Compound	Space group	observed	Functional	Remark	Pugh's ratio B/G	vl [km/s]	Sound velocity vT (shear mode) [km/s]	Debye sound velocity vD [km/s]	Debye temperature θD [K]	Minimum lattice thermal conductivity κ_min [W/m-K]
monoclinic Ni3Cu4Zn2	C2/m	-	r2SCAN	metallic, and in good metals electrons carry most of the heat	2.86	5.27	2.57	2.89	383	1.1
Ba3CuSb2O9	Cmc21	-	r2SCAN	-	1.93	5.47	3.03	3.37	416	1.1
hexagonal BaO	P6_3/m	BaO (NaCl structure, Fm-3m): Debye temperature = 291 K (from elastic constants, from measured elastic constants); BaO (rock salt, Fm-3m): longitudinal speed of sound = 4.489 km/s (280 K, adiabatic, Hill average of single-crystal constants, ultrasonic pulse), transverse speed of sound = 2.43 km/s (298 K, adiabatic, Hill average of single-crystal constants, ultrasonic pulse)	r2SCAN+rVV10	-	6.00	3.33	1.23	1.40	132	0.32
Mg6Pd2Ag	P-3m1	-	r2SCAN	metallic, and in good metals electrons carry most of the heat	2.72	4.60	2.28	2.56	291	0.74
orthorhombic La5Sn2Te2	Cmce	-	r2SCAN+rVV10	metallic, and in good metals electrons carry most of the heat	2.16	3.59	1.92	2.15	200	0.40
sarcopside-type Fe3(PO4)2	-	-	r2SCAN+U	-	2.27	6.31	3.32	3.72	487	1.4
tetragonal Ni7ZnP2	I4/mmm	-	r2SCAN	metallic, and in good metals electrons carry most of the heat	2.40	6.28	3.25	3.64	481	1.4
monoclinic Hf2Ta2C3	C2/m	-	r2SCAN	metallic, and in good metals electrons carry most of the heat	1.48	5.71	3.40	3.77	474	1.2
Sr2AgSi2	C2/m	-	r2SCAN	metallic, and in good metals electrons carry most of the heat	1.64	4.35	2.53	2.80	281	0.59
hexagonal Cr4GaC2P	P-6m2	-	r2SCAN	metallic, and in good metals electrons carry most of the heat	1.61	6.51	3.79	4.20	555	1.5
orthorhombic SeO2	P2_12_12_1	-	r2SCAN+rVV10	-	1.24	3.49	2.18	2.40	294	0.74
tetragonal NiPd3Cu4	P4/mmm	-	r2SCAN	metallic, and in good metals electrons carry most of the heat	3.27	4.89	2.28	2.57	328	0.97
tetragonal ZnV2O4	I4_1/a	-	r2SCAN+U	-	2.62	7.41	3.73	4.18	566	1.7
Pd7Au	Fm-3m	-	r2SCAN	metallic, and in good metals electrons carry most of the heat	3.35	4.42	2.05	2.30	276	0.77
tetragonal BaYF5	P4/mmm	-	r2SCAN	-	1.90	5.48	3.05	3.40	419	1.1
gamma-Er2Si2O7	-	-	r2SCAN	-	2.13	6.40	3.44	3.84	492	1.4
sumanene (C21H12)	-	-	r2SCAN+rVV10	-	2.07	3.74	2.03	2.26	326	1.0
C12H19N3O2	P-1	-	r2SCAN+rVV10	-	1.67	4.01	2.31	2.57	381	1.2
2H-WS2	-	WS2 (2M (monoclinic, 1T' layers), C2/m): Debye temperature = 206.7 K (powder, calorimetric, heat capacity)	r2SCAN+rVV10	-	1.40	3.95	2.39	2.64	299	0.70
CaIr4Bi12	Im-3	-	r2SCAN+rVV10	metallic, and in good metals electrons carry most of the heat	2.19	3.44	1.83	2.05	203	0.44
orthorhombic ScRu6Ga5	Immm	-	r2SCAN	metallic, and in good metals electrons carry most of the heat	2.10	5.83	3.14	3.51	434	1.2
tetragonal Y5PtZn4	P4/mmm	-	r2SCAN	metallic, and in good metals electrons carry most of the heat	1.88	4.31	2.41	2.68	283	0.64
CuIn3P2Te2	P-4m2	-	r2SCAN+rVV10	-	2.26	4.21	2.22	2.48	244	0.53
hexagonal LaAg2	P6/mmm	-	r2SCAN	metallic, and in good metals electrons carry most of the heat	3.68	3.19	1.42	1.61	164	0.40
monoclinic FeV3O8	Cm	-	r2SCAN+U	-	2.39	7.72	4.00	4.48	590	1.7
Nb4ZnC2As	P-6m2	-	r2SCAN	metallic, and in good metals electrons carry most of the heat	1.58	6.59	3.86	4.28	523	1.3
triclinic Ca2AgCuF8	P-1	-	r2SCAN	-	2.00	5.04	2.76	3.08	387	1.0
orthorhombic Sn3Te2Se	Immm	-	r2SCAN+rVV10	-	1.57	3.77	2.21	2.45	235	0.47
rhombohedral Ca4ScNb3N8	R-3m	-	r2SCAN	metallic, and in good metals electrons carry most of the heat	1.33	8.76	5.37	5.93	765	2.0
triclinic SrBi6O4(PO4)4	P-1	-	r2SCAN	-	1.72	4.15	2.37	2.64	328	0.86
tetragonal Ti3Pd2Zn	P4mm	-	r2SCAN	metallic, and in good metals electrons carry most of the heat	3.11	5.26	2.50	2.81	335	0.92
orthorhombic V6Mo5Ge	Immm	-	r2SCAN	metallic, and in good metals electrons carry most of the heat	2.74	6.35	3.14	3.53	434	1.2